First-principles data

1. CaNiAlSi2 (I-4m2): PBEsol+DMFT linear specific heat coefficient γ 3.230 mJ/(mol K²)
2. Ca2MgGeN (P4/mmm, tetragonal): DFT (r2SCAN) energy above the convex hull 79 meV per atom, cohesive energy 3.69 eV/atom, total DOS at the Fermi energy 0.36 per eV per atom, band value of the electronic specific heat coefficient 4.20 mJ/(mol K²), crystallographic density Dx 3.21 g cm⁻³
3. HfNbO4 (I-4m2, tetragonal), at 4 GPa: PBEsol+DMFT linear specific heat coefficient γ 31.788 mJ/(mol K²)
4. PdSnAs (F-43m, cubic): DFT (r2SCAN) energy above the convex hull 150 meV per atom, cohesive energy 3.62 eV/atom, total DOS at the Fermi energy 0.58 per eV per atom, band value of the electronic specific heat coefficient 4.14 mJ/(mol K²), crystallographic density Dx 7.92 g cm⁻³, E_form (SOC) -0.200 eV/atom
5. Ti3W (P21/m): PBEsol+DMFT at 600 K with a fixed double counting smaller of the magnetic-ion shares of the valence and conduction band edge states in DMFT, taken as 0 when no gap exists or a wide band sets it 0.00 %, electronic heat capacity coefficient by DMFT 17.52 mJ/(mol K²)
6. CsNdO2 (P63/mmc, hexagonal): DFT (r2SCAN) vibrational entropy S_vib at T = 50 K 16.4 J/(mol K), vibrational entropy S_vib at T = 100 K 44.4 J/(mol K), vibrational entropy S_vib at T = 200 K 91.2 J/(mol K), vibrational entropy S_vib at T = 298 K 125.2 J/(mol K), vibrational entropy S_vib at T = 600 K 191.2 J/(mol K), vibrational entropy S_vib at T = 1000 K 241.2 J/(mol K)
7. Ca5Si3 (I4/mcm): DFT (r2SCAN) energy above the convex hull 0.0 meV per atom, cohesive energy 3.62 eV/atom, total DOS at the Fermi energy 0.25 per eV per atom, band value of the electronic specific heat coefficient 4.64 mJ/(mol K²), crystallographic density Dx 2.19 g cm⁻³ [experimental value: density 2.22 g/cm³ (Cr5B3 type, single crystal, X-ray density)]
8. Ca2PdZn (P4/mmm): DFT (r2SCAN) energy above the convex hull 97 meV per atom, cohesive energy 2.86 eV/atom, total DOS at the Fermi energy 0.63 per eV per atom, band value of the electronic specific heat coefficient 5.96 mJ/(mol K²), crystallographic density Dx 4.59 g cm⁻³
9. CaYCu2Sn2 (P-3m1, trigonal): DFT (r2SCAN) energy above the convex hull 32 meV per atom, cohesive energy 3.98 eV/atom, total DOS at the Fermi energy 0.49 per eV per atom, band value of the electronic specific heat coefficient 6.90 mJ/(mol K²), crystallographic density Dx 6.07 g cm⁻³, E_form (SOC) -0.560 eV/atom
10. Ti2IrSi2 (P4/mbm, tetragonal): DFT (r2SCAN) energy above the convex hull 0.0 meV per atom, cohesive energy 6.13 eV/atom, total DOS at the Fermi energy 0.53 per eV per atom, band value of the electronic specific heat coefficient 6.30 mJ/(mol K²), crystallographic density Dx 7.84 g cm⁻³, E_form (SOC) -0.957 eV/atom
11. RuCo2AlC (P4/mmm, tetragonal): PBEsol+DMFT linear specific heat coefficient γ 13.400 mJ/(mol K²)
12. Ni7GeSi2 (I4/mmm, tetragonal): DFT (r2SCAN) energy above the convex hull 83 meV per atom, cohesive energy 4.91 eV/atom, total DOS at the Fermi energy 0.42 per eV per atom, band value of the electronic specific heat coefficient 9.8 mJ/(mol K²), crystallographic density Dx 7.68 g cm⁻³
13. YSn2 (Cmcm, orthorhombic): DFT (r2SCAN) energy above the convex hull 0.0 meV per atom, cohesive energy 4.19 eV/atom, total DOS at the Fermi energy 0.39 per eV per atom, band value of the electronic specific heat coefficient 2.73 mJ/(mol K²), crystallographic density Dx 6.85 g cm⁻³, E_form (SOC) -0.639 eV/atom [experimental value: formation enthalpy -194.5 kJ/mol (direct isoperibol calorimetry)]
14. LiZnScN2 (P3m1, trigonal): a learned potential, quasi-harmonic to first order, at constant pressure, without any electrons' part, on a structure that the potential relaxed and DFT didn't heat capacity at constant pressure at 300 K by a learned potential 94.0 J/(mol K)
15. CaSc3(BO3)4 (R32): DFT (r2SCAN) energy above the convex hull 54 meV per atom, cohesive energy 6.74 eV/atom, total DOS at the Fermi energy 0.35 per eV per atom, band value of the electronic specific heat coefficient 16.4 mJ/(mol K²), crystallographic density Dx 3.09 g cm⁻³
16. Ag5Al7 (Amm2, orthorhombic): DFT (r2SCAN) energy above the convex hull 36 meV per atom, cohesive energy 3.29 eV/atom, total DOS at the Fermi energy 0.29 per eV per atom, band value of the electronic specific heat coefficient 8.3 mJ/(mol K²), crystallographic density Dx 6.14 g cm⁻³
17. CaPtO3 (Cmcm, orthorhombic): DFT (r2SCAN) softest optical mode frequency at q = 0 (negative if unstable) 106.4 cm-1, mean linear thermal expansivity at room temperature 7.046 ppm/°C, overall Grueneisen parameter (T = 300 K) 1.311, Cp at room temperature 95.00 J/(mol K), absolute entropy at 298.15 K 89.05 J/(mol K) [experimental value: Grüneisen parameter 1.16 (291 K, expansion and compression by neutron powder diffraction)]
18. YRu2AlSi (I4mm, tetragonal): PBEsol+DMFT linear specific heat coefficient γ 2.655 mJ/(mol K²)
19. RhZnIn (P-62m, hexagonal): DFT (r2SCAN) energy above the convex hull 113 meV per atom, cohesive energy 3.43 eV/atom, total DOS at the Fermi energy 0.41 per eV per atom, band value of the electronic specific heat coefficient 2.88 mJ/(mol K²), crystallographic density Dx 9.39 g cm⁻³
20. Y4SiTeS2 (P2/m, monoclinic): DFT (r2SCAN) energy above the convex hull 62 meV per atom, cohesive energy 5.43 eV/atom, total DOS at the Fermi energy 0.32 per eV per atom, band value of the electronic specific heat coefficient 6.00 mJ/(mol K²), crystallographic density Dx 4.92 g cm⁻³, E_form (SOC) -1.761 eV/atom
21. BaAuSF (Cmme, orthorhombic): DFT (r2SCAN) Cv(50 K) 38.8 J/(mol K), Cv(100 K) 66.0 J/(mol K), Cv(200 K) 87.6 J/(mol K), Cv(298 K) 93.6 J/(mol K), Cv(600 K) 98.0 J/(mol K), Cv(1000 K) 99.2 J/(mol K)
22. Cr2TiTe4 (Cm, monoclinic): DFT (r2SCAN) energy above the convex hull 22 meV per atom, cohesive energy 3.55 eV/atom, total DOS at the Fermi energy 0.35 per eV per atom, band value of the electronic specific heat coefficient 5.74 mJ/(mol K²), crystallographic density Dx 6.21 g cm⁻³, E_form (SOC) -0.582 eV/atom
23. LaRhAl4 (Pmma, orthorhombic): DFT (r2SCAN) energy above the convex hull 22 meV per atom, cohesive energy 4.69 eV/atom, total DOS at the Fermi energy 0.22 per eV per atom, band value of the electronic specific heat coefficient 3.12 mJ/(mol K²), crystallographic density Dx 5.06 g cm⁻³
24. glassy Ge0.05Te0.76Se0.19: r2SCAN+rVV10 (remark: a learned potential made the glass) phonon contribution to the entropy at room temperature 6.01 k_B per atom, zero-point vibrational energy 18.1 meV per atom